First-principles data

crystal & space group & case & functional & remark & result & expt. \\
\hline
Ba$_{3}$Nb$_{4}$O$_{12}$ & Im$\bar{3}$m, no. 229 & $\mathrm{H_{i}}$[0] center, 38 atoms/cell & DFT-PBEsol & doubtful: the k-mesh, or the interpolation on it, may be too coarse & density of states N(E) averaged over approximately E$_{F}$ ± 0.4 eV 0.198 states/eV per atom & - \\
rock-salt GeSe & Fm$\bar{3}$m, no. 225 & - & r2SCAN+rVV10 & - & volume 22 Å³/atom & GeSe (Pnma): volume 22.91 Å³/atom (diffraction) \\